Simulation summary

DFT (r2SCAN) run on TlAg4CuSe3 [Aem2] finished: total magnetic moment per atom = 0.0 μB per atom
DFT (r2SCAN) run on AlB2N2P [I-4m2] finished: orientationally averaged effective hole mass (harmonic average) = 0.394 m₀
DFT (r2SCAN) run on Pb3(BO3)2 [R-3c] finished: enthalpy of formation = -1.9 eV atom⁻¹
hybrid DFT (HSE06) run on RbAuS3 [C2/m] finished: theoretical energy band gap = 2.3 eV
hybrid DFT (HSE06) run on TlSbO3 [R-3] finished: theoretical energy band gap = 3.5 eV
DFT (PBEsol) run on MgHgSeTe [R3m], neutral selenium vacancy, 28-atom cell, chemical potentials of the pure elements finished: E_f = 2.3 eV
DFT (r2SCAN) run on Nb2VCN2 [P-6m2] finished: DOS within ~0.2 eV of E_F = 0.407 states/eV per atom, directionally averaged bare plasma frequency = 3.742 eV, in-plane Drude plasma frequency = 4.445 eV, c-axis Drude plasma frequency = 1.581 eV, mean ρ_0 × λ over crystal directions = 15.00 10⁻¹⁶ Ω m², resistivity–mean free path product in the basal plane = 10.73 10⁻¹⁶ Ω m²
DFT (PBEsol) run on IrCu [P-6m2] finished: bulk elastic modulus = 267 GPa
DFT (PBEsol) run on BaNiS2 [P4/nmm] finished: a-axis lattice constant = 4.339 Å, lattice parameter c = 8.760 Å, crystal density = 5.238 g/cc, average nearest-neighbor distance = 2.479 Å, shortest interatomic distance d_min = 2.260 Å; vs expt.: a = 4.43, c = 8.893 Å (diffraction), density 4.94 g/cm³ (tetragonal, single crystal, directly measured density)
DFT (PBE) run on OsBe2 [P-62m], without spin polarization finished: crystal density = 10.52 g/cc, cohesive energy per atom = 5.20 eV atom⁻¹, N(E_F) = 0.39 per eV per atom
DFT (r2SCAN) run on Sr4Ni3C5 [C2/m] finished: theoretical energy band gap = 0.0 eV
DFT (PBEsol) run on PdTe2 [P-3m1], at 2 GPa finished: Debye temperature from elastic constants = 237.3 K; vs expt.: PdTe2 (CdI2-type 1T, P-3m1) at ambient pressure: Debye temperature 207 K (single crystal, calorimetric, specific heat)
r²SCAN+rVV10 run on rhombohedral BS finished: shear modulus = 48.4 GPa, Young's modulus = 114 GPa
DFT (r2SCAN) run on NiAlSi [P4/nmm] finished: enthalpy of formation = -0.5 eV atom⁻¹
r²SCAN+rVV10 run on NbVO2F4 [P1] finished: crystal density = 3.85 g/cc, cohesive energy per atom = 5.81 eV atom⁻¹
DFT (PBE) run on BaSrTiNbO6 [F-43m] (remark: doubtful: it includes the strain energy of another functional's geometry) finished: mixing energy relative to Sr2TiNbO6 and Ba2TiNbO6 in the I4/m structure = 6.078 meV per atom